GGA-PBE gives rhombohedral La2Ir3Al (No. 166) a calculated band gap of 0.00 eV. GGA-PBE gives rhombohedral TiRuFe2O6 (No. 146) a volume of 10.5 Å³ per atom. In the lab, Sb2S3 (Pnma) shows a band gap of 1.62 eV. PBE+D3(BJ) gives orthorhombic antimony sulfide (No. 62) a calculated band gap of 1.22 eV. r²SCAN+U+rVV10 gives tetragonal CuFeBr4 (No. 112) a formation energy of -0.56 eV per atom. r²SCAN+rVV10 gives rhombohedral KGe2SbTe4 (No. 166) a lowest optical vibration of 42 cm⁻¹ and a highest vibration at Γ, with the longitudinal shift of 177 cm⁻¹. PBEsol, with HSE06's band energies gives trigonal Pb2TeI2 (No. 156) (carriers: electrons) an electron mobility from full matrix elements, along the best axis of 270 cm²/(V s), an electron mobility in the basal plane of 270 cm²/(V s), an electron mobility along c, where the crystal is tetragonal, trigonal or hexagonal of 1 cm²/(V s), a weighted electron mobility, the mobility times the density-of-states mass to the power 3/2 of 32 cm²/(V s), a momentum relaxation time of electrons of 17 fs and a size of the Seebeck coefficient with 10¹⁸ electrons per cm³, by that model of 330 μV/K. rev-vdW-DF2 gives rhombohedral Li3PbF6 (No. 146) a formation energy of -2.64 eV per atom. HSEsol gives orthorhombic InAl2AsP2 (No. 36) a magnetic moment of 0.00 μB per atom. r²SCAN+rVV10 predicts that Cs2OsCl6 (Fm-3m) has a calculated band gap of 0.41 eV. r²SCAN predicts that monoclinic Li7Cd4In2P7 (No. 8) has a magnetic moment of 0.00 μB per atom. HSE gives monoclinic K6CuAsO2 (No. 12) a calculated band gap of 1.46 eV. GGA-PBE gives orthorhombic MgSi4B2 (No. 63) a bulk modulus of 109 GPa. DFT-LDA predicts that cubic Sn5C3 (No. 215) has a density of states within about 0.2 eV of the Fermi level of 0.230 states/eV per atom. EAM (force field) predicts that hexagonal PdCoNi (No. 187) has a lowest optical phonon at the zone centre (negative if imaginary) of -52.32 cm⁻¹. Experimentally, SrGaSnH (P3m1) has a volume of 22.59 Å³/atom (diffraction). GGA-PBEsol gives trigonal SrGaSnH (No. 156) a volume of 21.3 Å³ per atom. r²SCAN predicts that monoclinic TlYI4 (No. 14) has a density of 4.87 g/cm³, an energy above competing phases of 49 meV/atom and a cohesive energy of 3.18 eV/atom. Measurements on NaNO3 (R-3c) at ambient pressure find a volume of 12.69 Å³/atom (diffraction). r²SCAN predicts that nitratine (NaNO3) (R-3c) (at 7.5 GPa) has a volume of 10.4 Å³ per atom. r²SCAN predicts that tetragonal Ni4IrSnP (No. 123) has a volume of 12.8 Å³ per atom. r²SCAN+U+rVV10 gives orthorhombic BeMnF4 (No. 35) a largest atomic moment of 4.21 μB, a magnetisation of 0.00 T and a lead of parallel spins over the best other order of -1 meV per magnetic atom. r²SCAN gives TaSi (Cmmm) a density of states within about 0.2 eV of the Fermi level of 0.387 states/eV per atom and a mean Fermi velocity of 8.814 10⁵ m/s. r²SCAN+U gives orthorhombic CsCuNiF6 (No. 74) a density of 4.63 g/cm³, an energy above competing phases of -7 meV/atom and a states at Fermi level of 0.08 per eV per atom. HSE gives cubic beryllium carbide (No. 225) a calculated least direct gap of 5.15 eV. GGA-PBE predicts that monoclinic Cd2P3I (No. 15) has a formation energy of -0.25 eV per atom. PET-OMAD-S (machine-learned potential) predicts that the (100) face of orthorhombic ordered PtGe0.5Si0.5 (No. 51) (7.5 Å thick film) has a surface energy of 0.72 J/m². r²SCAN+rVV10 gives trigonal ZnBr3Cl (No. 151) a volume of 30.9 Å³ per atom. HSEsol predicts that cubic BaSrHfGeO6 (No. 216) has a calculated smallest direct gap of 6.070 eV. HSE predicts that rhombohedral KYO2 (No. 166) has a calculated smallest direct gap of 5.849 eV. PBE+U gives cubic Sr2MnVO6 (No. 225) a magnetic moment of 0.00 μB per atom. r²SCAN predicts that rhombohedral Sr6PtAs (No. 148) has a volume of 44.6 Å³ per atom. GGA-PBE predicts that hexagonal ReAl2 (No. 194) has a density of states within about 0.2 eV of the Fermi level of 0.364 states/eV per atom. r²SCAN+rVV10 gives orthorhombic calcium plumbate (No. 55) a formation energy of -2.43 eV per atom. GGA-PBE gives cubic Co2ZrIn (No. 225) a formation energy of -0.27 eV per atom.